With r²SCAN, we obtain for La4Ti3O12 (space group R-3) a shear modulus of 78 GPa and a modulus of elasticity of 202 GPa.
With SevenNet-0+D3(BJ) (machine-learned potential), we obtain for a sheet of MoSeTe (space group R3m) (3 layers) a cleavage energy Ecl of 0.58 J/m2.
Calculations on 2H-ZnS with LDA yield a volume per atom of 18.7 A^3/atom. As measured, it has a volume of 19.81 Å³/atom (diffraction).
Calculations on Ni2Al2O5 (space group C2/m) with r²SCAN yield a density of 4.98 g/cc, a decomposition energy ΔEd (compound minus competing phases) of 35 meV per atom and a cohesive energy (E_coh) of 5.74 eV/atom.
With HSE06, we obtain for ZnAl2Se4 (space group Fd-3m) an enthalpy of formation of -0.96 eV/atom.
Calculations on Mn3WO6 (space group R3) (transition: Curie) with r2SCAN+U fit to orders yield a Weiss temperature θ from a fit to spin-configuration energies of -179 K.
With PET-MAD-S 1.6 (machine-learned potential), we obtain for tetragonal Pt2Si (-3% biaxial strain in the (001) plane) (remark: doubtful) a ΔE vs. the undeformed cell of 3.976 meV per atom and a direction-averaged in-plane stress σip (positive for tension) of -2.929 GPa.
With golden rule on k·p from HSE with spin-orbit coupling, exact exchange interpolated by composition, we obtain for the GaSb structure under an imposed strain of +0.1% a radiative recombination constant B of 1.78 10⁻¹⁰ cm³/s.
With PBE+D3, we obtain for KLi3Br4 (space group Pm-3m) a volume per atom of 25.3 A^3/atom.
With r²SCAN, we obtain for GaCrSe2 (space group R-3m) (remark: the magnetic order is undecided) a site magnetic moment (max.) of 3.11 Bohr magnetons, a saturation magnetisation μ_0M_s of 0.44 T, an absolute DOS spin polarization at EF of 86 % and an energy gain of the FM state over the most stable alternative spin configuration of 0.0 meV per magnetic atom.
With HSEsol, we obtain for LiSi2Sb3 (space group Imm2) a volume per atom of 27.0 A^3/atom.
Calculations on Li2TaNbO6 (space group R3) (+1.5% biaxial strain in the (0001) plane) with PBE yield a (0001) out-of-plane strain of -0.363 %.